Computed values

- In2O3 in Pbca, at 300 K: DFT (r2SCAN) lattice thermal conductivity (κl) along [100] 11 W m⁻¹ K⁻¹, phonon thermal conductivity along b 8.7 W m⁻¹ K⁻¹, lattice thermal conductivity along the c axis 9.2 W m⁻¹ K⁻¹ [measured: In2O3 (Ia-3): thermal conductivity = 15 W/(m K) (single crystal, 300 K); In2O3 (cubic, Ia-3): thermal conductivity = 13.09 W/(m K) (single crystal, 298 K)]
- MnGaTeO6 in C2/c, at 300 K: r2SCAN+U lattice thermal conductivity (κl) along [100] 10 W m⁻¹ K⁻¹, phonon thermal conductivity along b 7.9 W m⁻¹ K⁻¹, lattice thermal conductivity along the c axis 6.3 W m⁻¹ K⁻¹
- MnIrS3 in R-3, at 600 K: DFT (r2SCAN) (remark: metallic, and in good metals electrons carry most of the heat; the lattice part leaves out scattering by electrons, so may be too high) lattice thermal conductivity κL 3.3 W m⁻¹ K⁻¹, phonon thermal conductivity of the isotopically pure crystal 3.3 W m⁻¹ K⁻¹, κL at 100 nm grain size 2.2 W m⁻¹ K⁻¹, thermal diffusivity due to phonons 1.4 mm²/s, isochoric volumetric heat capacity 2.31 MJ/(m³ K), heat-capacity-weighted phonon–phonon linewidth in per cent of frequency 2.6
- CoFeO(PO4) in Pnma, at 600 K: r2SCAN+U lattice thermal conductivity κL 2.1 W m⁻¹ K⁻¹, phonon thermal conductivity of the isotopically pure crystal 2.1 W m⁻¹ K⁻¹, κL at 100 nm grain size 1.8 W m⁻¹ K⁻¹, thermal diffusivity due to phonons 0.61 mm²/s, isochoric volumetric heat capacity 3.34 MJ/(m³ K), heat-capacity-weighted phonon–phonon linewidth in per cent of frequency 5.4
- Fe4O3F5 in Cmcm, at 300 K: r2SCAN+U lattice thermal conductivity κL 6.8 W m⁻¹ K⁻¹, phonon thermal conductivity of the isotopically pure crystal 6.8 W m⁻¹ K⁻¹, κL at 100 nm grain size 5.4 W m⁻¹ K⁻¹, thermal diffusivity due to phonons 2.3 mm²/s, isochoric volumetric heat capacity 3.00 MJ/(m³ K), heat-capacity-weighted phonon–phonon linewidth in per cent of frequency 2.3
- AgGa3As2Se2 in P-4m2, at 300 K: DFT (r2SCAN) lattice thermal conductivity κL 2.3 W m⁻¹ K⁻¹, phonon thermal conductivity of the isotopically pure crystal 2.3 W m⁻¹ K⁻¹, κL at 100 nm grain size 1.8 W m⁻¹ K⁻¹, thermal diffusivity due to phonons 1.4 mm²/s, isochoric volumetric heat capacity 1.64 MJ/(m³ K), heat-capacity-weighted phonon–phonon linewidth in per cent of frequency 2.9
- NaLi2LaP2 in P-3m1, at 600 K: DFT (r2SCAN) lattice thermal conductivity κL 1.4 W m⁻¹ K⁻¹, phonon thermal conductivity of the isotopically pure crystal 1.4 W m⁻¹ K⁻¹, κL at 100 nm grain size 1.2 W m⁻¹ K⁻¹, thermal diffusivity due to phonons 0.69 mm²/s, isochoric volumetric heat capacity 2.10 MJ/(m³ K), heat-capacity-weighted phonon–phonon linewidth in per cent of frequency 6.0
- AgMg2InTe4 in I-42m, at 300 K: r2SCAN+rVV10 lattice thermal conductivity (κl) along [100] 2.6 W m⁻¹ K⁻¹, phonon thermal conductivity along b 2.6 W m⁻¹ K⁻¹, lattice thermal conductivity along the c axis 2.4 W m⁻¹ K⁻¹
- SrCa3S4 in Cmmm, at 600 K: DFT (r2SCAN) lattice thermal conductivity κL 4.8 W m⁻¹ K⁻¹, phonon thermal conductivity of the isotopically pure crystal 4.9 W m⁻¹ K⁻¹, κL at 100 nm grain size 3.3 W m⁻¹ K⁻¹, thermal diffusivity due to phonons 2.9 mm²/s, isochoric volumetric heat capacity 1.68 MJ/(m³ K), heat-capacity-weighted phonon–phonon linewidth in per cent of frequency 2.5
- SrMg2Sb2 in P-3m1, at 600 K: r2SCAN+rVV10 lattice thermal conductivity (κl) along [100] 3.7 W m⁻¹ K⁻¹, phonon thermal conductivity along b 3.7 W m⁻¹ K⁻¹, lattice thermal conductivity along the c axis 3.6 W m⁻¹ K⁻¹
- NiCoP4O12 in C2/c, at 600 K: r2SCAN+U lattice thermal conductivity (κl) along [100] 1.1 W m⁻¹ K⁻¹, phonon thermal conductivity along b 1.3 W m⁻¹ K⁻¹, lattice thermal conductivity along the c axis 1.2 W m⁻¹ K⁻¹
- Mg2(BO3)F in Pnma, at 300 K: DFT (r2SCAN) lattice thermal conductivity κL 9.5 W m⁻¹ K⁻¹, phonon thermal conductivity of the isotopically pure crystal 9.7 W m⁻¹ K⁻¹, κL at 100 nm grain size 7.2 W m⁻¹ K⁻¹, thermal diffusivity due to phonons 3.3 mm²/s, isochoric volumetric heat capacity 2.85 MJ/(m³ K), heat-capacity-weighted phonon–phonon linewidth in per cent of frequency 1.5
- In2Se3 in C2/m, at 300 K: r2SCAN+rVV10 lattice thermal conductivity (κl) along [100] 0.98 W m⁻¹ K⁻¹, phonon thermal conductivity along b 0.71 W m⁻¹ K⁻¹, lattice thermal conductivity along the c axis 0.88 W m⁻¹ K⁻¹ [measured: In2Se3 (α): thermal conductivity = 1.05 W/(m K) (300 K); In2Se3 (β, R-3m): thermal conductivity = 4 W/(m K) (in the basal plane, 5 nm thick layer, micro-Raman with FEA)]
- Gd3SbO7 in Cmcm, at 300 K: DFT (r2SCAN) lattice thermal conductivity κL 2.0 W m⁻¹ K⁻¹, phonon thermal conductivity of the isotopically pure crystal 2.0 W m⁻¹ K⁻¹, κL at 100 nm grain size 1.7 W m⁻¹ K⁻¹, thermal diffusivity due to phonons 0.84 mm²/s, isochoric volumetric heat capacity 2.41 MJ/(m³ K), heat-capacity-weighted phonon–phonon linewidth in per cent of frequency 7.1
- NaBaP in P-62m, at 300 K: r2SCAN+rVV10 lattice thermal conductivity (κl) along [100] 2.0 W m⁻¹ K⁻¹, phonon thermal conductivity along b 2.0 W m⁻¹ K⁻¹, lattice thermal conductivity along the c axis 2.8 W m⁻¹ K⁻¹
- Cr5Ge3 in I4/mcm, at 600 K: DFT (r2SCAN) (remark: metallic, and in good metals electrons carry most of the heat; the lattice part leaves out scattering by electrons, so may be too high) lattice thermal conductivity κL 1.5 W m⁻¹ K⁻¹, phonon thermal conductivity of the isotopically pure crystal 1.5 W m⁻¹ K⁻¹, κL at 100 nm grain size 1.4 W m⁻¹ K⁻¹, thermal diffusivity due to phonons 0.55 mm²/s, isochoric volumetric heat capacity 2.77 MJ/(m³ K), heat-capacity-weighted phonon–phonon linewidth in per cent of frequency 6.1